{"formula": "zinc-blende GaP", "sg": "#216", "case": "under biaxial strain of -1% in the (001) plane", "xc": "HSE06@PBE", "computed direct gap Eg,dir [eV]": 2.857, "experimental value": "unstrained GaP (F-43m): smallest direct gap 2.74 eV (approximate)"}
{"formula": "tetragonal rutile SnO2", "case": "under biaxial strain of +3% in the (001) plane", "xc": "DFT-PBEsol", "computed direct gap Eg,dir [eV]": 0.650, "experimental value": "unstrained SnO2 (tetragonal, P42/mnm): band gap 3.6 eV"}
{"formula": "PbFCl-type SrFI", "case": "in the unit cell of BaFI", "xc": "hybrid DFT (HSE06)", "computed direct gap Eg,dir [eV]": 5.205}
{"formula": "zinc-blende AlP", "sg": "#216", "case": "(001)-plane biaxial strain: +2%, cell clamped out of plane", "xc": "B3LYP", "computed direct gap Eg,dir [eV]": 4.358, "experimental value": "unstrained AlP (F-43m): smallest direct gap 3.62 eV (experimental value from Madelung's handbook)"}
{"formula": "alpha-MoO3", "sg": "Pnma", "case": "sheet, 2 layers", "xc": "DFT (LDA)", "computed direct gap Eg,dir [eV]": 2.530, "experimental value": "MoO3 (orthorhombic alpha-MoO3, Pnma): smallest direct gap 3.2 eV (nanostructure, diffuse reflectance spectroscopy)"}
{"formula": "cubic CaF2", "case": "P = 8 GPa", "xc": "GW (G0W0 from PBE)", "computed direct gap Eg,dir [eV]": 11.49, "experimental value": "CaF2 (Fm-3m) at ambient pressure: smallest direct gap 12.1 eV (far-UV reflectance)"}
{"formula": "MgLa2P2Te", "sg": "#187", "xc": "DFT-PBE", "computed direct gap Eg,dir [eV]": 1.561}
{"formula": "wurtzite BeSe", "xc": "HSE06@PBE", "computed direct gap Eg,dir [eV]": 5.045, "experimental value": "BeSe (zincblende, F-43m): smallest direct gap 5.5 eV (direct gap at zone centre)"}
{"formula": "Ga3P2Sb", "sg": "#119", "case": "in the unit cell of Ga3As2Sb", "xc": "hybrid DFT (HSE06)", "computed direct gap Eg,dir [eV]": 0.922, "experimental value": "Ga3P2Sb (alloy, F-43m): band gap 1.7 eV (film, spectroscopic ellipsometry)"}
{"formula": "S", "sg": "P3121", "xc": "HSE06+D3(BJ)", "computed direct gap Eg,dir [eV]": 3.180}
{"formula": "InB3N4", "sg": "#215", "case": "under biaxial strain of +1.5% in the (001) plane", "xc": "HSE06@PBE", "computed direct gap Eg,dir [eV]": 4.394}
{"formula": "BaSrHfSnO6", "sg": "#47", "xc": "HSE06@PBE", "computed direct gap Eg,dir [eV]": 5.388}
{"formula": "cristobalite-type BAsO4", "case": "P = 10 GPa", "xc": "DFT (LDA)", "computed direct gap Eg,dir [eV]": 4.837}
{"formula": "β-cristobalite SiO2", "sg": "#122", "case": "P = 2 GPa", "xc": "HSE06@PBE", "computed direct gap Eg,dir [eV]": 7.961, "experimental value": "SiO2 (P42/mnm) at ambient pressure: optical gap 8.75 eV (single crystal, 290 K, optical absorption threshold)"}
{"formula": "zircon-type LuPO4", "case": "P = 3 GPa", "xc": "PBE+D3", "computed direct gap Eg,dir [eV]": 6.229, "experimental value": "LuPO4 (I41/amd) at ambient pressure: band gap 8.3 eV"}
{"formula": "AlBP2", "sg": "#115", "xc": "GLLB-SC", "computed direct gap Eg,dir [eV]": 1.339}
{"formula": "BaSrHfZrO6", "sg": "#129", "case": "shear strain of +4.5% between the [001] and [110] directions", "xc": "PBE0@PBE", "computed direct gap Eg,dir [eV]": 5.780}
{"formula": "GeBiSbS4", "sg": "R3m", "case": "+2% biaxial strain in the (0001) plane", "xc": "revTPSS", "computed direct gap Eg,dir [eV]": 0.294}
{"formula": "HfZr2O6", "sg": "#71", "case": "P = 16 GPa", "xc": "DFT-PBEsol", "computed direct gap Eg,dir [eV]": 3.757}
{"formula": "C", "sg": "Fd-3m", "case": "+0.8% biaxial strain in the (001) plane", "xc": "GW (G0W0 from PBE)", "computed direct gap Eg,dir [eV]": 7.136, "experimental value": "unstrained C (diamond, Fd-3m): smallest direct gap 7.4 eV (single crystal, 300 K, type IIa, optical)"}
{"formula": "In3Ag5O4", "sg": "#8", "xc": "HSE06+D3(BJ)-ATM", "computed direct gap Eg,dir [eV]": 0.341}
{"formula": "AlPO4", "sg": "I-4", "case": "at 4 GPa", "xc": "AM05", "computed direct gap Eg,dir [eV]": 6.337}
{"formula": "CuAu-ordered GaAlN2", "sg": "P-4m2", "xc": "DFT-PBE", "computed direct gap Eg,dir [eV]": 2.831}
{"formula": "ScAlN2", "sg": "P3m1", "case": "-1.2% biaxial strain in the (0001) plane", "xc": "GW (G0W0 from PBE)", "computed direct gap Eg,dir [eV]": 4.436}
{"formula": "HgO", "sg": "#154", "case": "uniaxial [1-100] strain of +1.5%", "xc": "HSE06@PBE", "computed direct gap Eg,dir [eV]": 2.388}
{"formula": "GaSc3AlN5", "sg": "Cm", "xc": "HSEsol", "computed direct gap Eg,dir [eV]": 2.548}
{"formula": "wurtzite AlN", "sg": "#186", "case": "(0001)-plane biaxial strain: +1%, cell clamped out of plane", "xc": "GW (G0W0 from PBE)", "computed direct gap Eg,dir [eV]": 5.522, "experimental value": "unstrained AlN (wurtzite, P63mc): band gap 6.2 eV (300 K, direct)"}
{"formula": "marcasite FeS2", "case": "uniaxial [001] strain of -1.5%", "xc": "hybrid DFT (HSE06)", "computed direct gap Eg,dir [eV]": 2.790}
{"formula": "Al2GeSiO7", "sg": "Cm", "case": "+1% biaxial strain in the (001) plane, other dimensions held", "xc": "HSE06@PBE", "computed direct gap Eg,dir [eV]": 5.199}
{"formula": "Zn2STe", "sg": "#115", "xc": "hybrid DFT (HSE06)", "computed direct gap Eg,dir [eV]": 1.923}
{"formula": "Mg3ZnO4", "sg": "#139", "case": "under biaxial strain of +1.2% in the (001) plane", "xc": "DFT-PBEsol", "computed direct gap Eg,dir [eV]": 3.521}
{"formula": "antifluorite K2Se", "case": "in the unit cell of K2S", "xc": "HSE06@PBE", "computed direct gap Eg,dir [eV]": 3.539}